DFT results

crystal & space group & case & method & volume [Å³ per atom] & lab value \\
\hline
K2NaAsBr2Cl4 & I4/mmm & - & PBEsol & 28.8 & - \\
Ca$_{2}$NiTeO$_{6}$ & #14 & - & r2SCAN+U & 11.6 & - \\
VI$_{2}$Br & #38 & - & r2SCAN+U+rVV10 & 33.9 & - \\
Cs6MgCl8 & Fm-3m & - & r2SCAN+rVV10 & 40.9 & - \\
AgMnCl$_{4}$ (silver manganese chloride) & #15 & - & r2SCAN+U+rVV10 & 22.9 & - \\
ZnSeO$_{3}$ & #61 & - & r²SCAN & 13.5 & volume = 13.40 Å³/atom (diffraction) \\
Sc$_{3}$RuPt$_{2}$ intermetallic & #123 & - & r²SCAN & 17.1 & - \\
Ca$_{2}$GaMoO$_{6}$ (calcium gallium molybdenum oxide) & #14 & - & r2SCAN+U & 11.3 & - \\
Ir$_{3}$Zn intermetallic & #12 & - & r²SCAN & 14.0 & - \\
Ga$_{4}$SnSb$_{2}$Se & #121 & - & r²SCAN & 27.9 & - \\
LuInSe$_{2}$ (lutetium indium selenide) & #38 & - & r²SCAN & 23.6 & - \\
BaRhO$_{2}$ (barium rhodium oxide) & #63 & - & MACE-MPA-0 (machine-learned potential) & 17.5 & - \\
PtInSi$_{2}$ (platinum indium silicide) & #129 & - & r²SCAN & 17.5 & - \\
monoclinic Ag2Mo2O7 & P21/c & - & r²SCAN & 13.5 & Ag2Mo2O7 (P-1): volume = 13.37 Å³/atom (diffraction) \\
Na$_{2}$YbGeO$_{4}$ & #121 & - & r²SCAN & 14.9 & - \\
LaNi$_{3}$Rh$_{2}$ intermetallic & #65 & - & PBEsol & 14.9 & - \\
MgBe$_{35}$(CN$_{2}$)$_{36}$ & #121 & - & r²SCAN & 9.6 & - \\
LaCoP (lanthanum cobalt phosphide) & #109 & (001) biaxial strain, ε = -0.8% & BEEF-vdW & 18.9 & - \\
C$_{5}$H$_{12}$Cl$_{2}$N$_{4}$OZn & #2 & - & r2SCAN+rVV10 & 10.2 & volume = 11.14 Å³/atom (100 K, diffraction) \\
Cd$_{4}$CoCu$_{3}$ intermetallic & #123 & - & LDA & 14.4 & - \\
In$_{4}$NP$_{3}$ & #160 & (0001) biaxial strain, ε = +2% & PET-OMAD-S (machine-learned potential) & 23.4 & - \\
wadeite-type Rb$_{2}$HfSi$_{3}$O$_{9}$ & - & - & r²SCAN & 14.7 & - \\
ordered CoVSe$_{1.5}$S$_{1.5}$ & #6 & 1/1 superlattice & MACE-MPA-0 (machine-learned potential) & 16.9 & - \\
CsRbK$_{2}$ZnSb$_{2}$ & #160 & - & PET-OMat-S (machine-learned potential) & 48.4 & - \\